{"compound": "Na2TlAg3Cl6", "space_group": "C2/m", "method": "HSE06", "theoretical E_gap [eV]": 3.50}
{"compound": "hcp silver", "space_group": "P6_3/mmc, no. 194", "method": "r²SCAN", "theoretical E_gap [eV]": 0.00, "experiment": "Ag (Fm-3m): band gap = 0 eV (a metal, no gap)"}
{"compound": "C7Cl5N", "space_group": "Pc, no. 7", "method": "LDA", "theoretical E_gap [eV]": 2.97}
{"compound": "LuGa32Al15O72", "space_group": "P3", "method": "HSE06", "theoretical E_gap [eV]": 5.46}
{"compound": "Cs3K2CuSb2", "space_group": "R-3m, no. 166", "method": "HSE06", "theoretical E_gap [eV]": 1.88}
{"compound": "lithium orthozirconate", "space_group": "Cmcm, no. 63", "method": "DD-r2SCANH with spin-orbit coupling", "theoretical E_gap [eV]": 7.83}
{"compound": "potassium thioantimonite", "space_group": "P2_13, no. 198", "method": "HSE06", "theoretical E_gap [eV]": 3.55}
{"compound": "Zr4AuAlN2", "space_group": "P-6m2, no. 187", "method": "r²SCAN", "theoretical E_gap [eV]": 0.00}
{"compound": "Cd2Ti4SiC", "space_group": "P2/m, no. 10", "system": "superlattice, 1/1 stacking", "method": "TASK", "theoretical E_gap [eV]": 0.00}
{"compound": "Pd3VTe4", "space_group": "P-43m, no. 215", "method": "HSE06", "theoretical E_gap [eV]": 0.00}
{"compound": "ZrVSi", "space_group": "P4/nmm", "system": "no spin", "method": "r²SCAN", "theoretical E_gap [eV]": 0.00}
{"compound": "iron trigallide", "space_group": "P4_2/mnm, no. 136", "method": "SCAN", "theoretical E_gap [eV]": 0.65}
{"compound": "InIrSe3", "space_group": "R-3, no. 148", "method": "HSE06", "theoretical E_gap [eV]": 0.77}
{"compound": "arsenic oxytrifluoride", "space_group": "P1, no. 1", "method": "HSE06", "theoretical E_gap [eV]": 5.90}
{"compound": "m-hafnium oxide", "system": "sheared by +1.5% between the [010] and [001] axes", "method": "rSCAN", "theoretical E_gap [eV]": 4.62, "experiment": "unstrained HfO2 (monoclinic, P21/c): band gap = 5.7 eV"}
{"compound": "Ag5Cu3", "space_group": "P4/mmm, no. 123", "system": "+1.5% [110] uniaxial strain, lateral dimensions fixed", "method": "r²SCAN", "theoretical E_gap [eV]": 0.00}
{"compound": "SrZn2MnF8", "space_group": "I-4", "method": "HSE06", "theoretical E_gap [eV]": 5.30}
{"compound": "Sr3O2Cl2", "space_group": "C2/m", "method": "HSE06", "theoretical E_gap [eV]": 4.30}
{"compound": "La2Sb", "space_group": "Pnma, no. 62", "method": "HSE12", "theoretical E_gap [eV]": 0.00, "experiment": "La2Sb (I4/mmm): band gap = 0 eV (a metal, no gap)"}
{"compound": "β-MgMoO4", "space_group": "C2/m", "method": "GW (G0W0 from r2SCAN)", "theoretical E_gap [eV]": 6.50, "experiment": "optical gap = 4.97 eV (the energy at which the edge's Urbach tails converge, from 100 to 500 K, by optical absorption, on a single crystal)"}
{"compound": "C12H10AgN5O3", "space_group": "P-1, no. 2", "method": "HSE06", "theoretical E_gap [eV]": 3.88}
{"compound": "Pd13Sn2", "space_group": "P-1, no. 2", "method": "r²SCAN", "theoretical E_gap [eV]": 0.00}
{"compound": "Ruddlesden-Popper Ba3Zr2S7", "space_group": "P4_2/mnm, no. 136", "method": "r2SCAN+D3", "theoretical E_gap [eV]": 1.10, "experiment": "band gap = 1.28 eV (single crystal, 295 K, photoluminescence peak)"}
{"compound": "TiZrTaSe6", "space_group": "P3m1, no. 156", "system": "+0.75% equibiaxial strain in (0001)", "method": "r2SCAN-L", "theoretical E_gap [eV]": 0.00}